Task: estimate the r2SCAN result for Ag2CrO4 (silver chromium oxide) (Fd-3m).
Answer: atomic volume 13 Å^3/atom
When Ag2CrO4 (Pnma) is measured, the volume is 13.99 Å³/atom (diffraction).

Task: estimate the r2SCAN result for the La-Pd-Al compound LaPdAl3 (I-4m2).
Answer: atomic volume 20 Å^3/atom

Task: estimate the r2SCAN+rVV10 result for Cs6Au2IBr3 (C2/m).
Answer: atomic volume 48 Å^3/atom

Q: What does r2SCAN give for the Mg-Pd-In compound MgPd6In5 (Cmmm)?
A: The atomic volume is 17 Å^3/atom.

Task: estimate the PET-MAD-S 1.6+D3(BJ) (machine-learned potential) result for Rb4KH5 (rubidium potassium hydride) (R-3m).
Answer: atomic volume 25 Å^3/atom

Task: estimate the r2SCAN result for Sr4Sn5W2O12 (P-1) (no spin).
Answer: atomic volume 18 Å^3/atom

Q: What does r2SCAN give for wurtzstannite Cu2ZnSnS4?
A: The atomic volume is 20 Å^3/atom.
Measurements on Cu2ZnSnS4 (I-4) find a volume of 20.02 Å³/atom (293 K, diffraction).

Q: What does r2SCANh give for Ag24SbO4(PO4)7 (I23)?
A: The atomic volume is 14 Å^3/atom.

Task: estimate the r2SCAN result for Zn5NiSe8 (zinc nickel selenide) (F-43m).
Answer: atomic volume 21 Å^3/atom

Task: estimate the r2SCAN result for CaAlH5 (calcium aluminum hydride) (P21/c).
Answer: atomic volume 10 Å^3/atom
In the lab, CaAlH5 (P21/c) shows a volume of 10.15 Å³/atom (diffraction).

Task: estimate the r2SCAN+rVV10 result for GaSe (gallium selenide) (P-3m1).
Answer: atomic volume 25 Å^3/atom
As measured, GaSe (P63/mmc) has a volume of 24.24 Å³/atom (diffraction).

Q: What does r2SCAN+U give for Mn2WO5 (manganese tungsten oxide) (C2/c)?
A: The atomic volume is 12 Å^3/atom.

Q: What does r2SCAN give for the Ba-Y-Pd-Ga compound BaYPd2Ga2 (P-3m1)?
A: The atomic volume is 24 Å^3/atom.

Q: What does HSE06 give for Y3ScO (yttrium scandium oxide) (Pm-3m)?
A: The atomic volume is 23 Å^3/atom.

Task: estimate the r2SCAN+rVV10 result for the Ba-Au-Sn-Bi compound BaAu2SnBi (I-4m2).
Answer: atomic volume 27 Å^3/atom

Task: estimate the r2SCANh result for AsSeI (P21/c).
Answer: atomic volume 33 Å^3/atom
As measured, AsSeI (P21/c) has a volume of 30.09 Å³/atom (diffraction).

Task: estimate the PET-MAD-S 1.6 (machine-learned potential) result for CaMoS4 (calcium molybdenum sulfide) (I41/a).
Answer: atomic volume 24 Å^3/atom

Q: What does HSE06 give for NiSc2O (nickel scandium oxide) (R3m)?
A: The atomic volume is 14 Å^3/atom.

Q: What does HSE06 give for stannite-type Cu2CdSnS4 (+2.4% uniaxial strain along [001])?
A: The atomic volume is 22 Å^3/atom.

Task: estimate the HSE06 result for Pb5CdS6 (P-3m1) (at 2 GPa).
Answer: atomic volume 25 Å^3/atom

Task: estimate the PBE0 result for Ga5P2AsBi2 (C2).
Answer: atomic volume 25 Å^3/atom

Task: estimate the MS-B86bl result for Nb3S (niobium sulfide) (Pm-3n).
Answer: atomic volume 16 Å^3/atom

Q: What does vdW-DF2 give for K2PdF6 (P-3m1)?
A: The atomic volume is 15 Å^3/atom.
As measured, K2PdF6 (P-3m1) has a volume of 14.68 Å³/atom (diffraction).

Task: estimate the PBEsol result for the Zr-Co compound Zr3Co (Cmcm).
Answer: atomic volume 19 Å^3/atom
Experiment gives it a volume of 19.83 Å³/atom (diffraction).